Calculated properties

| Formula | Symmetry | Theory | Remark | Formation energy per atom [eV/atom] | measured |
|---|---|---|---|---|---|
| Sr2ScAg3 | P4/mmm | hybrid DFT (HSE06) | - | -0.2 | - |
| MnCrSnCl6 | Cc | r2SCAN+U+rVV10 | - | -1.3 | - |
| Tl2HfI4Cl2 | C2/m | r2SCAN+rVV10 | - | -1.2 | - |
| B1 manganese(II) oxide | - | revPBE+D3 | D3 may have made this false | -1.5 | formation enthalpy = -385.2 kJ/mol (powder, tabulated thermochemical value) |
| TiVMoGa4 | I-4m2 | PET-OMAD-S (machine-learned potential) | - | -0.3 | - |
| Sc5Al2O2 | Imma | DFT (r2SCAN) | - | -1.6 | - |
| AgCu2TaS4 | P-42m | r2SCAN+rVV10 | - | -0.6 | - |
| Ti2AuGa | P4/mmm | DFT (r2SCAN) | - | -0.5 | - |
| In2Ga3As5 | Cm | hybrid DFT (HSE06) | - | -0.4 | - |
| CsBeCl3 | C2/m | DFT (r2SCAN) | - | -2.0 | - |
| Ba3TaNbO8 | R3m | DFT (LDA) | doubtful: it includes the strain energy of another functional's geometry | -3.2 | - |
| HfTi2GeO8 | Imm2 | DFT (LDA) | doubtful: it includes the strain energy of another functional's geometry | -3.2 | - |
| Mg3AgZn8 | R3m | DFT (r2SCAN) | - | -0.1 | - |
| eta-phase Ti4Fe2O | - | DFT (r2SCAN) | - | -1.0 | - |
| TiVWSi6 | Fmm2 | DFT (PBEsol) | - | -0.5 | - |
| LaPt3AuB | P6/mmm | DFT (r2SCAN) | - | -0.8 | - |